First-principles data

Cu2SiS3 (Imm2, no. 44); HSE06; computed band gap: 1.1 eV; vs lab value: Cu2SiS3 (Cc): band gap = 2.56 eV (powder)
WPtAg (P4/nmm, no. 129); r2SCAN (remark: without LO-TO splitting); highest zone-center phonon: 219 cm⁻¹
tetragonal scheelite bismuth orthovanadate, vanadium self-interstitial; r2SCAN with HSE06 band edges; transition level above valence band (+2/+1): 2.45 eV; transition level below conduction band (+2/+1): 0.83 eV; transition level above valence band (+1/0): 2.62 eV
Bi3ScO6 (R-3, no. 148); r2SCAN; shear modulus: 36 GPa; Young's modulus: 92 GPa